Experimental results

compound	unit cell volume (measured) [Å³]
Al5V2Ge5 (Cmcm, 48 atoms per cell, 293 K, diffraction)	797.3
Si3N4 (β (hP14), P63/m, 14 atoms per cell)	145.9
CrN2 (P63/mmc, 6 atoms per cell, synchrotron X-ray diffraction at 0.1 MPa)	48.13
PbC2S2N2 (C2/c, Z = 4, diffraction)	521.3
ZrO2 (fluorite, Fm-3m, Z = 4)	130.3
HCCl2 (P21/c, Z = 4, 150 K, diffraction)	291.9
CuBiS2 (Pnma, Z = 4, powder X-ray diffraction with Si standard)	349.6
MgO (Fm-3m, Z = 4, diffraction)	74.68
Ta4BTe8 (Pbam, Z = 2, diffraction)	657.8
Ca2MgSi2O7 (P-421m, 24 atoms per cell, 293 K, Guinier-Lenné powder XRD)	307.2
K3Zn2F7 (Sr3Ti2O7 type, I4/mmm, Z = 2)	349
C10H14B2CdCl4N2O4 (P-1, Z = 1, 173 K, diffraction)	413.9
Mn5Te4Cl2O12 (P21/c, 46 atoms per cell, 293 K, diffraction)	733.1
AlSb (zincblende, F-43m, Z = 4, 300 K)	231.2
TaSe2 (R3m, hexagonal axes, 9 atoms per cell, 3 K, neutron powder diffraction)	194.9
C16H24Cl4N2Pd (C2, Z = 2, 296 K, diffraction)	1072
Te4Pt3 (R-3m, hexagonal axes, Z = 3, diffraction)	487.4
H15C6NO (Fdd2, 368 atoms per cell, 293 K, diffraction)	2976
MnAs (B8, P63/mmc, Z = 2, approximate composition)	68.31
Ce2Ga12Ni (P4/nbm, 30 atoms per cell, 298 K, diffraction)	564.9
ThH6N2O10 (C2/c, 76 atoms per cell, 110 K, diffraction)	738.3
Ca13Si10H12O34F10 (R-3, hexagonal axes, 237 atoms per cell, diffraction)	2785
CaAu5 (F-43m, 24 atoms per cell, powder)	464.9
PrMo16O44 (R-3, hexagonal axes, 183 atoms per cell, 293 K, diffraction)	2759
UB12 (UB12 type, Fm-3m, Z = 4, X-ray diffraction)	417.3
LuH3 (hexagonal (hcp-LuH3), P-3c1, 24 atoms per cell, powder, X-ray diffraction refinement)	213.2
NaBeAs (P63/mmc, Z = 2, single crystal, powder and single-crystal diffraction)	113.1
FeGe2 (CuAl2 type, I4/mcm, 12 atoms per cell)	173
DyAl3Cl12 (trigonal, P3112, 48 atoms per cell, X-ray diffraction)	1491
ZnSO4 (Pnma, 24 atoms per cell, 298 K, X-ray powder diffraction)	276.1
KB6H6 (Fm-3, Z = 8, diffraction)	1201
CaAg (Cmcm, Z = 4, diffraction)	217.8